First-principles data

Cu7 Ni1 (R-3m); r²SCAN, from the optical spectrum; Drude plasma energy ħω_p 7.75 eV
Ga6 Lu1 Y1 (P63/mmc); r²SCAN, from the optical spectrum; Drude plasma energy ħω_p 5.13 eV
Sc2 Te4 Y1 (C2/m); r²SCAN+rVV10, from the optical spectrum; Drude plasma energy ħω_p 1.94 eV
Cd1 Hg2 (I4/mmm); r²SCAN, from the optical spectrum; Drude plasma energy ħω_p 7.80 eV
hexagonal Pd2Si, wavelength: 633, thickness: 10; r²SCAN, from the optical spectrum; Drude plasma energy ħω_p 4.51 eV; vs expt.: plasma energy = 2.8 eV (Drude fit to optical constants)